Calculated properties

melt-quenched amorphous Si$_{15}$Se$_{85}$ was studied in r2SCAN+D3 (remark: a learned potential made the glass), where its formation energy equals -0.129 eV/atom.

Within DFT-r2SCAN, 8H-SZn (P6$_3$mc) is found to have a largest longitudinal e of 0.16 C/m², a largest longitudinal d of 1.6 pC/N, a largest shear d of 2.7 pC/N, a size of hydrostatic d of 0.1 pC/N, a largest longitudinal g of 21.0 mV m/N and a largest thickness coupling k2 of 0.2 %.

Within DFT-r2SCAN, tetragonal lithium calcium protactinium fluoride Li$_2$CaPaF$_8$ (I$\bar{4}$) is found to have a magnetisation of 0.077 T.

Within rVV10, monoclinic Pt-Pd-Tl-Cd compound Pt$_3$Pd$_6$Tl$_2$Cd (C2/m) is found to have a calculated band gap of 0.00 eV.

Within DFT-r2SCAN, orthorhombic barium gold arsenide Ba$_6$Au$_2$As (Pnnm) is found to have an electrons per atom (filled shells, As 4p) of 5.1 and a band centre from the Fermi level (filled shells, As 4p) of -1.96 eV.

Within r2SCAN+rVV10, the orthorhombic Al$_2$TiO$_5$(010)/monoclinic MgMoO$_4$(010) interface is found to have a work of separation of 0.80 J/m², a shortest distance across of 1.98 Å and an interface dipole of 0.60 eV.

monoclinic GeSe$_4$Sn (C2/m) was studied in PET-OMAD-S+D3(BJ) (machine-learned potential) (remark: doubtful: it relaxed to a cell whose proportions differ from the given one's by over 8%), where its lowest optical phonon at the zone centre (negative if imaginary) equals 61.45 cm⁻¹.

cubic magnesium yttrium oxide MgY$_3$O (Pm$\bar{3}$m) (at the lattice parameters of MgSc$_3$O) was studied in r2SCAN+rVV10, where its density of states within about 0.2 eV of the Fermi level equals 0.504 states/eV per atom.

Within r2SCAN, for the best-conducting or the mean polarisation, monoclinic niobium sulfide Nb$_2$S (C2/m) (remark: above a zero of ε1 at 1.04 eV that is too damped to count) is found to have an energy of the lowest plasmon for the best-conducting or the mean polarisation of 22.18 eV.

tetragonal Fe$_2$Li$_2$NbSn$_2$Ta (P$\bar{4}$m2) (superlattice period 1 + 1) was studied in DFT-r2SCAN, where its energy of formation equals -0.10 eV/atom.

Within DFT-r2SCAN, tetragonal CaCl$_2$F$_8$ (I422) is found to have a volume of 14.4 Å³/atom.

monoclinic scandium vanadium telluride Sc$_2$VTe$_4$ (Cm) was studied in r2SCAN+rVV10, where its mean spins with what they induce (V) equals 3 μB.

BaNi3Ga2 (C2/m) was studied in DFT-r2SCAN, where its unscreened plasma energy of free electrons equals 3.50 eV, its least unscreened plasma energy over polarisations equals 1.80 eV, its lowest plasmon equals 11.28 eV, its plasmonic quality −ε1/ε2 at 633 nm equals 0.33, its sunlight absorbed by an opaque piece equals 41 % and its daylight through a 10 nm film equals 34 %.

Within r2SCAN+rVV10, Ca2Ga2Se2S3 (P-3m1) is found to have a mean Bader charge (Ca) of 1.50 e, a mean Bader charge (Ga) of 1.16 e, a mean Bader charge (Se) of -0.73 e and a mean Bader charge (S) of -1.29 e.

the C15 HfMo$_2$(100)/C49 ZrSi$_2$(010) interface was studied in r2SCAN+rVV10, where its work of separation equals 5.17 J/m², its shortest distance across equals 2.43 Å and its contact potential equals -1.60 eV.

monoclinic cesium potassium ruthenium fluoride CsKRuF$_6$ (Cm) was studied in r2SCAN shifted to the HSE06 gap, where its calculated onset above band gap equals 1.56 eV, its onset of direct absorption at 10 per μm equals 6.34 eV, its direct absorption at 589 nm equals 0.00 per μm and its efficiency of an ideal solar cell 0.5 μm thick by direct absorption equals 0.6 %.

Within DFT-r2SCAN, trigonal Al$_3$Ge$_2$O$_{14}$SbSr$_3$ (P321) is found to have an energy above hull of 0.0 meV/atom, a cohesive energy of 5.65 eV/atom, a density of 4.59 g/cm³ and a formation energy with spin-orbit coupling of -2.765 eV/atom.

Within r2SCAN+rVV10, tetragonal Br$_2$HoO$_2$Tb (P4mm) (remark: 4f levels left out) is found to have an energy above hull of 1 meV/atom and a density of 7.16 g/cm³.

Within r2SCAN with independent particles and HSE06's gap, at long wavelengths, orthorhombic Ga2Se3 (Imm2) is found to have a long-wave birefringence by independent particles of 0.088 and a long-wave refractive index by independent particles of 2.65. In experiments on Ga2Se3 (F-43m), the refractive index is 2.7 (Wemple-DiDomenico fit to the index from reflectance below the gap).

cubic zinc titanium oxide Zn$_2$TiO$_4$ (Fd$\bar{3}$m) was studied in DFT-r2SCAN, where its strongest infrared line equals 610 cm-1, its strongest infrared line's intensity equals 3989 km/mol, its total infrared intensity equals 6116 km/mol and its highest polar longitudinal frequency equals 783 cm-1.

monoclinic La$_4$N$_2$O$_3$ (C2/m) was studied in DFT-r2SCAN, where its electron density of states mass equals 1.3 m_e, its effective density of conduction states at 300 K equals 3.7e+19 per cm³, its distance to the next conduction band equals 0.71 eV, its hole mass equals 2.3 m_e, its hole density of states mass equals 4.0 m_e and its effective density of valence states at 300 K equals 2e+20 per cm³.

Within DFT-r2SCAN, Ba3Sr2Pd (Immm) is found to have a quadrupole coupling size (Pd) of 5.52 MHz and a highest NQR line (Pd) of 1.58 MHz.

Within DFT-r2SCAN, tetragonal Zr-Ni-Bi compound Zr$_2$Ni$_2$Bi (P4/mbm) is found to have a volume of 17.9 Å³/atom.

Within DFT-r2SCAN, PrPd2As2 (I4/mmm) is found to have a field gradient Vzz (As) of 15.1 ×10²¹ V/m², a field gradient's asymmetry (As) of 0.00, a quadrupole coupling size (As) of 114 MHz and a highest NQR line (As) of 56.8 MHz.